[r2SCAN] CsAsSe3 (P2_1): cell volume per atom = 35.0 Å^3/atom
[r2SCAN] CaCdZn2O4 (P3m1): cell volume per atom = 14.4 Å^3/atom
[LDA] NpAu2Si2 (I4/mmm): cell volume per atom = 17.5 Å^3/atom; vs experiment: volume 18.44 Å³/atom (diffraction)
[r2SCAN+rVV10] GaAlSb2 (R3m): cell volume per atom = 28.8 Å^3/atom
[HSE12] BeZn2CdSeTe3 (Pm), pressure: 8 GPa: cell volume per atom = 24.0 Å^3/atom
[r2SCAN] Pd6CuSb (C2/m): cell volume per atom = 15.2 Å^3/atom
[r2SCAN+U] BaLaFe2O6 (Fm-3m): cell volume per atom = 12.2 Å^3/atom
[r2SCAN+D3(BJ)-ATM] ZrTi2CuIn2 (I4/mmm): cell volume per atom = 18.1 Å^3/atom
[r2SCAN] Y2MoSiO8 (I-4): cell volume per atom = 11.6 Å^3/atom
[r2SCAN+rVV10] Ca4SbAsN (Cmcm): cell volume per atom = 24.4 Å^3/atom
[PBEsol] AgAs (P-3m1): cell volume per atom = 21.3 Å^3/atom
[rVV10] TaPt2Se4STe (Cm): cell volume per atom = 23.1 Å^3/atom
[r2SCAN] Sr2NiIr3Si4 (P-4m2): cell volume per atom = 17.4 Å^3/atom
[PBEsol] Ca6Cu2Au (P-31m): cell volume per atom = 31.7 Å^3/atom
[r2SCAN] MoFe2Ni9 (P4/mmm): cell volume per atom = 11.1 Å^3/atom
[r2SCAN] Ta2MoSi6 (C222): cell volume per atom = 14.1 Å^3/atom